DFT results

tetragonal Ca2MnO3Cl (P4/nmm)
functional: r2SCAN
V/N: 14.4 A^3/atom

rock salt sodium bromide (Fm-3m), -1% biaxial strain parallel to (110)
functional: SCAN
hole effective mass (harmonic mean over directions): 1.099 m₀
E_strained − E_unstrained: 0.816 meV atom⁻¹
average of the two in-plane principal stresses (tension taken as positive): -0.470 GPa

triclinic Hf3Cl10 (P-1)
functional: PBEsol
V/N: 32.4 A^3/atom

hexagonal ScNbMn2Si2 (P-62m)
functional: r2SCAN
theoretical density: 5.48 g/cm3
E_hull (compound itself excluded from the hull): 32 meV atom⁻¹
cohesive energy Ec: 4.99 eV per atom
DOS at EF: 0.60 per eV per atom

hexagonal Nb2RuC (P6_3/mmc)
functional: MACE-MPA-0 (machine-learned potential)
E_f: -0.34 eV per atom

rhombohedral SrZrN2 (R-3m)
functional: r2SCAN+rVV10
theoretical density: 5.94 g/cm3
E_hull (compound itself excluded from the hull): -98 meV atom⁻¹
cohesive energy Ec: 6.02 eV per atom

monoclinic Hf3S2Se2Te2 (C2)
functional: rVV10
computed band gap: 0.25 eV

orthorhombic manganese(IV) oxide (Pbcn)
functional: r2SCAN
computed Eg^dir: 1.40 eV
lab value: MnO2 (P42/mnm): band gap 0.26 eV (powder)